- MnGa2O4 (spinel, Fd-3m, 56 atoms per cell): unit-cell volume (measured) 605.7 Å³
- Rb2SnCl6 (Fm-3m, 36 atoms per cell, diffraction): unit-cell volume (measured) 1030 Å³
- La7Rh3 (P63mc, 20 atoms per cell, polycrystal, 295 K, powder X-ray diffraction): unit-cell volume (measured) 586.5 Å³
- UTl3 (Pm-3m, Z = 1, diffraction): unit-cell volume (measured) 102.2 Å³